DFT results

According to r2SCAN meta-GGA, FeB-type ZrGe has an E_f of -0.88 eV/atom. At the r2SCAN meta-GGA level, Ti6CN6 in R-3, no. 148 shows an E_f of -1.68 eV/atom. At the r2SCAN meta-GGA level, Ni2RhAl3 in P-3m1, no. 164 shows an E_f of -0.80 eV/atom. At the r²SCAN+rVV10 level, FeH(OH)F2·H2O in C2/m, no. 12 shows an E_f of -1.46 eV/atom. At the rev-vdW-DF2 level, RhAl in P63/mmc, no. 194 shows an E_f of -0.71 eV/atom. In experiments on RhAl (Pm-3m), the formation enthalpy is -212.7 kJ/mol (powder, direct synthesis calorimetry). According to r2SCAN meta-GGA, Heusler Pd2ZrAl in Fm-3m has an E_f of -0.83 eV/atom. At the r2SCAN meta-GGA level, LiDyTi2O6 in Pmn21 shows an E_f of -3.35 eV/atom. According to GGA-PBEsol, ordered Ge0.5Si0.5S2 in I-4, no. 82 has an E_f of -0.51 eV/atom.